Calculated properties

HfSnO4 in P2/c | r²SCAN | computed minimum direct band gap: 4.19 eV
half-Heusler LiMgBi in F-43m | HSE06 | computed minimum direct band gap: 1.12 eV [expt.: band gap = 0.4 eV (antifluorite type)]
Bi2GeO5 in Cmc21 | r²SCAN+rVV10 | computed minimum direct band gap: 3.14 eV [expt.: Bi2GeO5 (orthorhombic, Cmc21): optical gap = 3.35 eV (powder, nanostructure, from absorption edge near 370 nm, nanosheet microflowers, UV-vis diffuse reflectance)]
LaTiSbO6 in P312 | HSE06 | computed minimum direct band gap: 4.83 eV
LiB6C in Amm2 | HSE06 | computed minimum direct band gap: 2.35 eV
rhombohedral double perovskite Ba2BiTaO6 | HSE06 | computed minimum direct band gap: 3.65 eV [expt.: Ba2BiTaO6 (R-3): band gap = 3.2 eV (film, 40 nm, optical absorption)]
CdTe in Pm-3n | HSE06 | computed minimum direct band gap: 1.54 eV [expt.: CdTe (F-43m): band gap = 1.45 eV (bulk)]
Mo2O5Cl2 in C2/m | HSE06 | computed minimum direct band gap: 3.20 eV
Li3SbO4 in Cmcm | HSE06 | computed minimum direct band gap: 4.07 eV
MgBe2H6 in C2/m | r²SCANh | computed minimum direct band gap: 6.02 eV | ρ_calc: 0.91 g/cc | E_hull (compound itself excluded from the hull): 34 meV atom⁻¹
cubic double perovskite Ba2CaMoO6 | HSE06 | computed minimum direct band gap: 3.59 eV | ρ_calc: 5.73 g/cc | E_hull (compound itself excluded from the hull): -37 meV atom⁻¹
CaSc2Te2Br4 in C2/m | r²SCAN | computed minimum direct band gap: 1.59 eV
Cs3CoFeO5 in P3m1 | r²SCAN+rVV10 | computed minimum direct band gap: 0.89 eV
RbSc(SO4)2 in C2/m | r²SCAN | computed minimum direct band gap: 5.04 eV
Bi2O2Se in C2/m | HSE06 | computed minimum direct band gap: 1.69 eV
CsSn2Br4Cl in I4/mcm | HSE06 | computed minimum direct band gap: 3.61 eV
(BrCl)(Cl2)(ICl3) in P1 | rev-vdW-DF2 | computed minimum direct band gap: 1.60 eV
HF in Cmc21 | HSE06 | computed minimum direct band gap: 10.57 eV
scheelite-type CaMoO4 in I41/a | HSE06 | computed minimum direct band gap: 4.88 eV [expt.: band gap = 4.76 eV (single crystal, optical absorption edge)]
SnO2 in C2/m | HSE06 | computed minimum direct band gap: 3.26 eV [expt.: SnO2 (P42/mnm): band gap = 3.7 eV (n-type)]
Hg7O6F2 in C2 | r²SCAN+D4 | computed minimum direct band gap: 1.63 eV
Li2ZnGeO4 in Pc | HSE06 | computed minimum direct band gap: 5.12 eV
CaLaFeO4 in I4mm | r²SCAN | computed minimum direct band gap: 1.77 eV
KCrCl3 in Cc | r²SCAN+U | computed minimum direct band gap: 1.20 eV
ferroelectric LiNbO3 | HSE06 | computed minimum direct band gap: 5.10 eV [expt.: smallest direct gap = 4.12 eV (optical absorption)]
Cs2CoPdF6 in I4/mmm | r²SCAN+rVV10 | computed minimum direct band gap: 1.53 eV
La2GeI2 in R-3m | HSE06 | computed minimum direct band gap: 0.77 eV
K2PbO3 in Cmc21 | HSE06+D3 | computed minimum direct band gap: 2.92 eV | ρ_calc: 5.22 g/cc | E_hull (compound itself excluded from the hull): 45 meV atom⁻¹
LuCuTeSe in P3m1 | HSE06 | computed minimum direct band gap: 2.61 eV
Ca3WO6 in P21/c | HSE06 | computed minimum direct band gap: 4.98 eV | ρ_calc: 5.17 g/cc | E_hull (compound itself excluded from the hull): 21 meV atom⁻¹
Cs4BiSbCl12 in R3m | HSE06 | computed minimum direct band gap: 1.11 eV
Pb2WO5 in P4mm | HSE06 | computed minimum direct band gap: 3.95 eV [expt.: Pb2WO5 (C2/c): band gap = 3.4 eV (powder, UV/Vis reflectance edge)]